First-principles data

fcc Pb by r2SCAN -> unscreened free-carrier plasma energy ħω_p 9.43 eV, first (lowest) plasmon energy 12.49 eV, onset of interband transitions 0.69 eV, negative of the ratio of the real to the imaginary part of the permittivity at 633 nm 0.41, solar absorptance αs (opaque) 23 %, light transmittance τv of a 10 nm layer 14 %; vs measured: plasma energy 7.36 eV (Drude fit by eye to infrared optical constants)
Bi2LiPt (P-3m1) by r2SCAN -> unscreened free-carrier plasma energy ħω_p 5.27 eV, minimum unscreened plasma energy over polarizations 3.93 eV, first (lowest) plasmon energy 14.24 eV, negative of the ratio of the real to the imaginary part of the permittivity at 633 nm 0.36, solar absorptance αs (opaque) 36 %, light transmittance τv of a 10 nm layer 21 %
HfMnRu2 (Fm-3m) by r2SCAN -> unscreened free-carrier plasma energy ħω_p 3.48 eV, first (lowest) plasmon energy 14.33 eV, solar absorptance αs (opaque) 40 %, light transmittance τv of a 10 nm layer 22 %, avg. Im ε_inter for λ from 800 to 2500 nm 54
BiLa4S2Se (P2/m) by r2SCAN+rVV10 -> unscreened free-carrier plasma energy ħω_p 2.76 eV, minimum unscreened plasma energy over polarizations 2.40 eV, first (lowest) plasmon energy 11.21 eV, solar absorptance αs (opaque) 58 %, light transmittance τv of a 10 nm layer 59 %, bandwidth of hyperbolic dispersion 0.00 eV
Ba3LaO4 (I4/mmm) by r2SCAN -> unscreened free-carrier plasma energy ħω_p 3.27 eV, minimum unscreened plasma energy over polarizations 2.80 eV, first (lowest) plasmon energy 1.74 eV, optical transparency window width ΔE above the plasmon 2.56 eV, solar absorptance αs (opaque) 58 %, light transmittance τv of a 10 nm layer 93 %
MnNb2Ti (I4/mmm) by r2SCAN -> unscreened free-carrier plasma energy ħω_p 5.05 eV, minimum unscreened plasma energy over polarizations 3.79 eV, first (lowest) plasmon energy 10.44 eV, negative of the ratio of the real to the imaginary part of the permittivity at 633 nm 0.02, solar absorptance αs (opaque) 36 %, light transmittance τv of a 10 nm layer 15 %
Co2Si (Pnma) by r2SCAN -> unscreened free-carrier plasma energy ħω_p 3.06 eV, solar absorptance αs (opaque) 42 %, light transmittance τv of a 10 nm layer 23 %, avg. Im ε_inter for λ from 800 to 2500 nm 41
CoInSc2 (P4/mmm) by r2SCAN -> unscreened free-carrier plasma energy ħω_p 4.03 eV, minimum unscreened plasma energy over polarizations 3.08 eV, first (lowest) plasmon energy 13.12 eV, solar absorptance αs (opaque) 50 %, light transmittance τv of a 10 nm layer 27 %, bandwidth of hyperbolic dispersion 0.00 eV
Sc4ZrPd (P4/mmm) by r2SCAN -> unscreened free-carrier plasma energy ħω_p 3.09 eV, minimum unscreened plasma energy over polarizations 1.61 eV, first (lowest) plasmon energy 13.50 eV, negative of the ratio of the real to the imaginary part of the permittivity at 633 nm 0.32, solar absorptance αs (opaque) 41 %, light transmittance τv of a 10 nm layer 35 %
B5Ir2RhW2 (Imm2) by r2SCAN -> unscreened free-carrier plasma energy ħω_p 4.12 eV, minimum unscreened plasma energy over polarizations 3.33 eV, solar absorptance αs (opaque) 43 %, light transmittance τv of a 10 nm layer 20 %, bandwidth of hyperbolic dispersion 0.00 eV, avg. Im ε_inter for λ from 800 to 2500 nm 38
Ca2ZrIr4Ga3 (P-4m2) by r2SCAN -> unscreened free-carrier plasma energy ħω_p 3.40 eV, minimum unscreened plasma energy over polarizations 2.31 eV, first (lowest) plasmon energy 14.33 eV, solar absorptance αs (opaque) 47 %, light transmittance τv of a 10 nm layer 29 %, bandwidth of hyperbolic dispersion 0.00 eV
CuNi4S8 (F-43m) by r2SCAN -> unscreened free-carrier plasma energy ħω_p 2.47 eV, first (lowest) plasmon energy 21.51 eV, solar absorptance αs (opaque) 50 %, light transmittance τv of a 10 nm layer 30 %, avg. Im ε_inter for λ from 800 to 2500 nm 20
ScZnInSn (Pmmm) by r2SCAN -> unscreened free-carrier plasma energy ħω_p 6.23 eV, minimum unscreened plasma energy over polarizations 6.17 eV, first (lowest) plasmon energy 13.17 eV, negative of the ratio of the real to the imaginary part of the permittivity at 633 nm 0.52, solar absorptance αs (opaque) 32 %, light transmittance τv of a 10 nm layer 18 %
MoNi6Sb (Pmm2) by r2SCAN -> unscreened free-carrier plasma energy ħω_p 3.18 eV, minimum unscreened plasma energy over polarizations 2.59 eV, first (lowest) plasmon energy 14.84 eV, negative of the ratio of the real to the imaginary part of the permittivity at 633 nm 0.10, solar absorptance αs (opaque) 36 %, light transmittance τv of a 10 nm layer 13 %
MgPd2 (Pnma) by r2SCAN -> unscreened free-carrier plasma energy ħω_p 4.68 eV, minimum unscreened plasma energy over polarizations 3.74 eV, negative of the ratio of the real to the imaginary part of the permittivity at 633 nm 0.52, solar absorptance αs (opaque) 35 %, light transmittance τv of a 10 nm layer 28 %, bandwidth of hyperbolic dispersion 0.00 eV
Ag2Al2Sr (P4/nmm) by r2SCAN -> unscreened free-carrier plasma energy ħω_p 5.39 eV, minimum unscreened plasma energy over polarizations 4.44 eV, first (lowest) plasmon energy 9.71 eV, negative of the ratio of the real to the imaginary part of the permittivity at 633 nm 1.1, solar absorptance αs (opaque) 27 %, light transmittance τv of a 10 nm layer 35 %
AgIn3Sc4 (P4/mmm) by r2SCAN -> unscreened free-carrier plasma energy ħω_p 3.29 eV, minimum unscreened plasma energy over polarizations 3.13 eV, first (lowest) plasmon energy 12.39 eV, solar absorptance αs (opaque) 45 %, light transmittance τv of a 10 nm layer 26 %, bandwidth of hyperbolic dispersion 0.00 eV
Ca2Cu4GeSi3 (P-4m2) by r2SCAN -> unscreened free-carrier plasma energy ħω_p 6.10 eV, minimum unscreened plasma energy over polarizations 5.55 eV, first (lowest) plasmon energy 14.76 eV, negative of the ratio of the real to the imaginary part of the permittivity at 633 nm 0.94, solar absorptance αs (opaque) 35 %, light transmittance τv of a 10 nm layer 46 %
Cu5Rh (Cmmm) by r2SCAN -> unscreened free-carrier plasma energy ħω_p 4.87 eV, minimum unscreened plasma energy over polarizations 4.32 eV, negative of the ratio of the real to the imaginary part of the permittivity at 633 nm 0.53, solar absorptance αs (opaque) 34 %, light transmittance τv of a 10 nm layer 23 %, bandwidth of hyperbolic dispersion 0.00 eV
Ba2Bi4In (I4/mmm) by r2SCAN+rVV10 -> unscreened free-carrier plasma energy ħω_p 5.45 eV, minimum unscreened plasma energy over polarizations 1.93 eV, first (lowest) plasmon energy 10.32 eV, negative of the ratio of the real to the imaginary part of the permittivity at 633 nm 0.83, solar absorptance αs (opaque) 30 %, light transmittance τv of a 10 nm layer 39 %
Y4P3 (R-3m) by r2SCAN+rVV10 -> unscreened free-carrier plasma energy ħω_p 2.43 eV, minimum unscreened plasma energy over polarizations 1.10 eV, first (lowest) plasmon energy 15.84 eV, solar absorptance αs (opaque) 59 %, light transmittance τv of a 10 nm layer 58 %, bandwidth of hyperbolic dispersion 0.11 eV
orthorhombic CuSe by r2SCAN+rVV10 -> unscreened free-carrier plasma energy ħω_p 3.43 eV, minimum unscreened plasma energy over polarizations 3.20 eV, first (lowest) plasmon energy 18.16 eV, negative of the ratio of the real to the imaginary part of the permittivity at 633 nm 0.39, solar absorptance αs (opaque) 49 %, light transmittance τv of a 10 nm layer 53 %
Co6Ge6Mg (Immm) by r2SCAN -> unscreened free-carrier plasma energy ħω_p 3.96 eV, minimum unscreened plasma energy over polarizations 1.84 eV, first (lowest) plasmon energy 18.90 eV, solar absorptance αs (opaque) 47 %, light transmittance τv of a 10 nm layer 32 %, bandwidth of hyperbolic dispersion 0.55 eV
Mg2Y (Pnma) by r2SCAN -> unscreened free-carrier plasma energy ħω_p 3.13 eV, minimum unscreened plasma energy over polarizations 3.06 eV, first (lowest) plasmon energy 11.28 eV, negative of the ratio of the real to the imaginary part of the permittivity at 633 nm 0.27, solar absorptance αs (opaque) 39 %, light transmittance τv of a 10 nm layer 27 %
Mg3Ir3Cu2B (P-62m) by r2SCAN -> unscreened free-carrier plasma energy ħω_p 4.10 eV, minimum unscreened plasma energy over polarizations 3.59 eV, first (lowest) plasmon energy 8.16 eV, solar absorptance αs (opaque) 44 %, light transmittance τv of a 10 nm layer 31 %, bandwidth of hyperbolic dispersion 0.00 eV
GaRu2Sc4Sn (R-3m) by r2SCAN -> unscreened free-carrier plasma energy ħω_p 4.00 eV, first (lowest) plasmon energy 15.50 eV, solar absorptance αs (opaque) 47 %, light transmittance τv of a 10 nm layer 30 %, bandwidth of hyperbolic dispersion 0.00 eV, avg. Im ε_inter for λ from 800 to 2500 nm 30
Rh2AuGe4 (R-3m) by r2SCAN -> unscreened free-carrier plasma energy ħω_p 5.85 eV, minimum unscreened plasma energy over polarizations 4.88 eV, first (lowest) plasmon energy 17.60 eV, negative of the ratio of the real to the imaginary part of the permittivity at 633 nm 0.18, solar absorptance αs (opaque) 37 %, light transmittance τv of a 10 nm layer 27 %
Ge4La2Pt3Sc (P-4m2) by r2SCAN -> unscreened free-carrier plasma energy ħω_p 3.60 eV, minimum unscreened plasma energy over polarizations 1.95 eV, first (lowest) plasmon energy 14.06 eV, solar absorptance αs (opaque) 47 %, light transmittance τv of a 10 nm layer 31 %, bandwidth of hyperbolic dispersion 0.00 eV
SrBi2Cu2O4Se2 (I4/mmm) by r2SCAN+rVV10 -> unscreened free-carrier plasma energy ħω_p 2.55 eV, minimum unscreened plasma energy over polarizations 0.55 eV, first (lowest) plasmon energy 1.47 eV, optical transparency window width ΔE above the plasmon 0.25 eV, solar absorptance αs (opaque) 71 %, light transmittance τv of a 10 nm layer 78 %
InIr2Ti2 (P4/mbm) by r2SCAN -> unscreened free-carrier plasma energy ħω_p 3.78 eV, minimum unscreened plasma energy over polarizations 3.30 eV, first (lowest) plasmon energy 13.00 eV, solar absorptance αs (opaque) 43 %, light transmittance τv of a 10 nm layer 14 %, bandwidth of hyperbolic dispersion 0.00 eV
PtAgZn4 (C2/m) by r2SCAN -> unscreened free-carrier plasma energy ħω_p 7.21 eV, minimum unscreened plasma energy over polarizations 6.34 eV, first (lowest) plasmon energy 11.84 eV, negative of the ratio of the real to the imaginary part of the permittivity at 633 nm 0.73, solar absorptance αs (opaque) 26 %, light transmittance τv of a 10 nm layer 28 %
Au2Hg2InLa3Pd (Amm2) by r2SCAN -> unscreened free-carrier plasma energy ħω_p 3.63 eV, minimum unscreened plasma energy over polarizations 3.17 eV, first (lowest) plasmon energy 10.71 eV, negative of the ratio of the real to the imaginary part of the permittivity at 633 nm 0.52, solar absorptance αs (opaque) 40 %, light transmittance τv of a 10 nm layer 32 %